DFT results

[DFT (r2SCAN)] BaAg5Sn2 in Immm: volume = 23.9 Å³ per atom
[DFT (r2SCAN)] CuCrSe2 in R3m: formation energy = -0.58 eV per atom
[DFT (r2SCAN)] Ca5V3O12F (calcium vanadate fluoride) in P6_3/m: energy above hull = 0.0 meV/atom, cohesive energy = 6.03 eV/atom, density = 3.29 g/cm³
[DFT (r2SCAN)] chalcopyrite ZGP in I-42d, at T = 600 K: lattice thermal conductivity (a) = 18 W/(m K), lattice thermal conductivity (b) = 18 W/(m K), lattice thermal conductivity (c) = 18 W/(m K)
[DFT-PBEsol] Zr2MoC2 in P-6m2: formation energy = -0.53 eV per atom
[DFT (r2SCAN)] Cd3(SeO3)2(SeO4) in P2_1: hole mass (along b) = 3.6 m_e, hole mass (at 8° from c) = 9.4 m_e, hole mass (at 8° from the normal to the bc plane) = 31 m_e
[r2SCAN+rVV10] amorphous gallium-germanium-arsenic-selenium (17 at.% Ga, 26 at.% Ge, 26 at.% As and 31 at.% Se) (remark: a learned potential made the glass): density = 4.91 g/cm³
[GW (G₀W₀@r2SCAN)] ZnGeN2 in I-42d: computed least direct gap = 3.22 eV, quasiparticle weight at valence top = 0.78, quasiparticle weight at conduction bottom = 0.82, computed band gap with spin-orbit coupling = 3.21 eV, computed least direct gap with spin-orbit coupling = 3.21 eV; vs experiment: ZnGeN2 (Pna21): band gap 3.2 eV (powder, diffuse reflectance at room temperature), band gap 3.4 eV (vapor-liquid-solid grown, photoluminescence)
[DD-RSH-CAM] CaBeO2 in I-42d: computed band gap = 8.28 eV
[r2SCAN with spin–orbit coupling] LaPdScSe3 in P2_1/m, electrons as charge carriers (remark: The undoped crystal's own electrons and holes change the coefficient by 10 μV/K or more up to 10²⁰ per cm³ at 300 K, up to 10²⁰ at 600 K and up to 10²⁰ at 900 K, and the second set's often at heavier doping and lower temperature too. Those values hang on the overlap, and on giving electrons and holes the same relaxation time. r2SCAN can close a real gap. HSE06 gives these bands a gap of 0.21 eV): Seebeck coefficient at 900 K (doping 1e+18 per cm³) = -50 μV/K, Seebeck coefficient at 900 K (doping 1e+19 per cm³) = -53 μV/K, Seebeck coefficient at 900 K (doping 1e+20 per cm³) = -84 μV/K, Seebeck coefficient at 900 K (doping 1e+21 per cm³) = -63 μV/K
[DFT (r2SCAN)] Ba3Mg in P4/mmm: wavelength (dip in reflectance) = 460 nm, reflectance (dip in reflectance) = 44 %
[r2SCAN with spin–orbit coupling] BaYCuSe3 in Cmcm (remark: The undoped crystal's own electrons and holes change the coefficient by 10 μV/K or more up to 10¹⁸ per cm³ at 900 K, and the second set's often at heavier doping and lower temperature too. Those values hang on the gap, and on giving electrons and holes the same relaxation time. r2SCAN usually makes a gap too narrow. HSE06 gives these bands a gap of 1.68 eV): undoped conductivity over relaxation time (a, 600 K) = 7.1e-05 ×10¹⁸ per Ω m s, undoped conductivity over relaxation time (a, 900 K) = 0.0062 ×10¹⁸ per Ω m s, undoped conductivity over relaxation time (b, 600 K) = 2.9e-05 ×10¹⁸ per Ω m s, undoped conductivity over relaxation time (b, 900 K) = 0.0025 ×10¹⁸ per Ω m s, undoped conductivity over relaxation time (c, 600 K) = 3.2e-05 ×10¹⁸ per Ω m s, undoped conductivity over relaxation time (c, 900 K) = 0.0027 ×10¹⁸ per Ω m s
[HSE06 with spin–orbit coupling] GaAl2N3 in Cc, electrons as charge carriers: highest power factor over relaxation time (300 K) = 9.4 ×10¹⁰ W/(m K² s), highest power factor over relaxation time (600 K) = 28 ×10¹⁰ W/(m K² s), highest power factor over relaxation time (900 K) = 52 ×10¹⁰ W/(m K² s)
[r2SCAN shifted to the HSE06 gap] SrSeO3 in P1: onset of direct absorption at 1 per μm = 5.88 eV, computed onset above band gap = 0.08 eV, onset of direct absorption at 10 per μm = 6.30 eV, direct absorption at 589 nm = 0.00 per μm, efficiency of an ideal solar cell 0.5 μm thick by direct absorption = 0.0 %
[DFT (r2SCAN)] TiVRuSn in F-43m: reflectance (450 nm) = 59 %, reflectance (550 nm) = 57 %, reflectance (633 nm) = 54 %, reflectance (650 nm) = 54 %
[DFT (r2SCAN)] Ti4Co3Pd9(10-11) surface in P-3m1: surface energy = 1.97 J/m²